DFT results

NbBeBi [Cmcm] by r2SCAN+rVV10 -> energy above the hull (EAH) 8 meV per atom, atomisation energy per atom 4.57 eV per atom, DOS(E_F) 0.34 per eV per atom, bare Sommerfeld coefficient 2.43 mJ/(mol K²), density 8.83 g/cc, E_form (SOC) -0.154 eV per atom
NaLi3MnN3 [R-3] by DFT-r2SCAN -> energy above the hull (EAH) 35 meV per atom, atomisation energy per atom 3.46 eV per atom, DOS(E_F) 0.32 per eV per atom, bare Sommerfeld coefficient 6.00 mJ/(mol K²), density 2.70 g/cc
HfO2–TiO2 glass (61 mol% HfO2, 39 mol% TiO2) by r2SCAN+rVV10 (remark: a learned potential made the glass) -> vibrational entropy at 300 K 2.27 k_B per atom, zero-point energy (ZPE) 70.9 meV per atom
alpha-AgMgSb by r2SCAN, harmonic, at constant volume -> C_V(298 K) from r2SCAN harmonic phonons 72.3 J/(mol K)
TiZr2HfN4 [P-6m2, no. 187] by PBEsol+DMFT -> linear specific heat coefficient γ 5.816 mJ/(mol K²)
C2CuN2Se2 [C2/m, no. 12], at 1 GPa by PBEsol+DMFT -> linear specific heat coefficient γ 6.314 mJ/(mol K²)
TiSe2 [P63mc], -1.6% biaxial strain in the (0001) plane by PBEsol+DMFT -> linear specific heat coefficient γ 2.730 mJ/(mol K²)
Sr3Co2CmO8 [Cm, no. 8] by r2SCAN+U -> DOS(E_F) 0.06 per eV per atom, bare Sommerfeld coefficient 0.16 ×10⁻⁴ k_B/K per atom, density 7.05 g/cc, M_tot 10 μB per formula unit, E_form (SOC) -2.458 eV per atom
SrPtIn [P21/m] by DFT-r2SCAN -> energy above the hull (EAH) 15 meV per atom, atomisation energy per atom 4.16 eV per atom, DOS(E_F) 0.54 per eV per atom, bare Sommerfeld coefficient 3.84 mJ/(mol K²), density 8.98 g/cc, E_form (SOC) -0.838 eV per atom
MnY2Se4 [Fd-3m, no. 227] by r2SCAN+rVV10 -> lattice vibrational entropy at 50 K 33.6 J/(mol K), lattice vibrational entropy at 100 K 98.7 J/(mol K), lattice vibrational entropy at 200 K 198.1 J/(mol K), lattice vibrational entropy at 298 K 263.2 J/(mol K), lattice vibrational entropy at 600 K 382.9 J/(mol K), lattice vibrational entropy at 1000 K 471.1 J/(mol K)
Ba5Pd2 [C2/c] by DFT-r2SCAN -> energy above the hull (EAH) 30 meV per atom, atomisation energy per atom 2.99 eV per atom, DOS(E_F) 0.64 per eV per atom, bare Sommerfeld coefficient 10.64 mJ/(mol K²), density 4.97 g/cc
Zn3Hf3N [Fd-3m, no. 227] by DFT-r2SCAN -> C_p(300 K) 165.2 J/(mol K), specific heat c at T = 300 K 0.221 kJ/(kg K), electronic heat capacity 2.8 J/(mol K)
MgB2O4 [C2/c, no. 15] by r2SCAN+rVV10, harmonic, at constant volume -> C_V(298 K) from r2SCAN harmonic phonons 91.7 J/(mol K)
NiPtGe [F-43m] by PBEsol+DMFT -> linear specific heat coefficient γ 5.205 mJ/(mol K²)
Ta3S2 [I4/mmm, no. 139] by r2SCAN+rVV10 -> energy above the hull (EAH) 140 meV per atom, atomisation energy per atom 6.98 eV per atom, DOS(E_F) 0.36 per eV per atom, bare Sommerfeld coefficient 4.20 mJ/(mol K²), density 11.64 g/cc, E_form (SOC) -0.752 eV per atom
InTi2HfB [P4/mmm, no. 123] by DFT-r2SCAN -> energy above the hull (EAH) 35 meV per atom, atomisation energy per atom 5.32 eV per atom, DOS(E_F) 0.27 per eV per atom, bare Sommerfeld coefficient 3.20 mJ/(mol K²), density 7.71 g/cc, E_form (SOC) -0.458 eV per atom
ScAsSe3 [P21/m] by DFT-r2SCAN -> minimum optical phonon frequency ω_min at the Γ point (imaginary modes negative) 29.52 1/cm, linear CTE α_avg (300 K) 17.89 ×10⁻⁶ K⁻¹, Grüneisen γ(300 K) 1.288, isobaric heat capacity C_p at T = 300 K 121.70 J/(mol K), S(298.15 K) 192.25 J/(mol K)
Rh3NiCa2Ge4 [P-4m2, no. 115] by DFT-r2SCAN -> energy above the hull (EAH) 106 meV per atom, atomisation energy per atom 4.75 eV per atom, DOS(E_F) 0.58 per eV per atom, bare Sommerfeld coefficient 13.6 mJ/(mol K²), density 6.99 g/cc
In2PtSe5 [I-4m2, no. 119] by PET-MAD, harmonic, at constant volume, on a structure that the potential relaxed and DFT didn't -> harmonic heat capacity at 298 K by a learned potential 191.2 J/(mol K)
Rb2UO2Cl4·2H2O [P-1, no. 2] by DFT-r2SCAN -> lattice vibrational entropy at 50 K 84 J/(mol K), lattice vibrational entropy at 100 K 192 J/(mol K), lattice vibrational entropy at 200 K 352 J/(mol K), lattice vibrational entropy at 298 K 462 J/(mol K), lattice vibrational entropy at 600 K 675 J/(mol K), lattice vibrational entropy at 1000 K 842 J/(mol K)
CsCl-type MgPd [Pm-3m] by DFT-r2SCAN -> isochoric heat capacity C_V at T = 50 K 14.0 J/(mol K), isochoric heat capacity C_V at T = 100 K 29.6 J/(mol K), isochoric heat capacity C_V at T = 200 K 42.6 J/(mol K), isochoric heat capacity C_V at T = 298 K 46.2 J/(mol K), isochoric heat capacity C_V at T = 600 K 49.0 J/(mol K), isochoric heat capacity C_V at T = 1000 K 49.6 J/(mol K)
CaLaPdGa [F-43m] by DFT-r2SCAN -> energy above the hull (EAH) 105 meV per atom, atomisation energy per atom 3.86 eV per atom, DOS(E_F) 0.74 per eV per atom, bare Sommerfeld coefficient 6.92 mJ/(mol K²), density 6.02 g/cc
B2SO6 [Ibam, no. 72] by DFT-r2SCAN -> isochoric heat capacity C_V at T = 50 K 10.8 J/(mol K), isochoric heat capacity C_V at T = 100 K 35.1 J/(mol K), isochoric heat capacity C_V at T = 200 K 82.8 J/(mol K), isochoric heat capacity C_V at T = 298 K 119.7 J/(mol K), isochoric heat capacity C_V at T = 600 K 180.0 J/(mol K), isochoric heat capacity C_V at T = 1000 K 205.2 J/(mol K)
NiNbHf2 [P4/mmm, no. 123] by DFT-r2SCAN -> energy above the hull (EAH) 97 meV per atom, atomisation energy per atom 6.11 eV per atom, DOS(E_F) 0.90 per eV per atom, bare Sommerfeld coefficient 8.52 mJ/(mol K²), density 11.78 g/cc, E_form (SOC) -0.159 eV per atom
Al7C3N3 [P6_3mc, no. 186] by r2SCAN, harmonic, at constant volume -> C_V(298 K) from r2SCAN harmonic phonons 208 J/(mol K)
MgAu14Zn [P4/mmm] by DFT-r2SCAN -> energy above the hull (EAH) 11 meV per atom, atomisation energy per atom 3.33 eV per atom, DOS(E_F) 0.29 per eV per atom, bare Sommerfeld coefficient 11.0 mJ/(mol K²), density 17.14 g/cc, E_form (SOC) -0.135 eV per atom
Hf4GeAs7 [Pm, no. 6] by DFT-r2SCAN -> energy above the hull (EAH) 5 meV per atom, atomisation energy per atom 4.94 eV per atom, DOS(E_F) 0.17 per eV per atom, bare Sommerfeld coefficient 4.9 mJ/(mol K²), density 9.71 g/cc, E_form (SOC) -0.816 eV per atom
HfSe [P-6m2, no. 187] by PET-OMAD-S (machine-learned potential) -> minimum optical phonon frequency ω_min at the Γ point (imaginary modes negative) 223.0 1/cm, linear CTE α_avg (300 K) 8.175 ×10⁻⁶ K⁻¹, Grüneisen γ(300 K) 1.597, isobaric heat capacity C_p at T = 300 K 47.72 J/(mol K), S(298.15 K) 66.32 J/(mol K)
C14 ZrFe2 [P63/mmc] by DFT-r2SCAN -> energy above the hull (EAH) 0.0 meV per atom, atomisation energy per atom 5.20 eV per atom, DOS(E_F) 0.57 per eV per atom, bare Sommerfeld coefficient 3.99 mJ/(mol K²), density 7.49 g/cc; vs experimental value: ZrFe2 (Fd-3m): density 7.7 g/cm³
dhcp Pd [P63/mmc] by DFT-r2SCAN -> minimum optical phonon frequency ω_min at the Γ point (imaginary modes negative) 49.35 1/cm, linear CTE α_avg (300 K) 11.81 ×10⁻⁶ K⁻¹, Grüneisen γ(300 K) 2.358, isobaric heat capacity C_p at T = 300 K 25.89 J/(mol K), S(298.15 K) 38.08 J/(mol K); vs experimental value: Pd (Fm-3m): linear thermal expansion coefficient 12 10⁻⁶/K (mean, within about 25-1000 C), Grüneisen parameter 2.18 (at normal volume (V/V0 = 1)), heat capacity 26 J/(mol K) (298.15 K, evaluated compilation), standard entropy 37.8 J/(mol K) (298 K)
PdRbP [C2/m, no. 12] by r2SCAN+rVV10 -> energy above the hull (EAH) 58 meV per atom, atomisation energy per atom 3.44 eV per atom, DOS(E_F) 0.34 per eV per atom, bare Sommerfeld coefficient 2.43 mJ/(mol K²), density 4.44 g/cc
W5MnIr6 [Immm] by DFT-r2SCAN -> energy above the hull (EAH) 49 meV per atom, atomisation energy per atom 7.43 eV per atom, DOS(E_F) 0.42 per eV per atom, bare Sommerfeld coefficient 11.9 mJ/(mol K²), density 19.98 g/cc, E_form (SOC) -0.272 eV per atom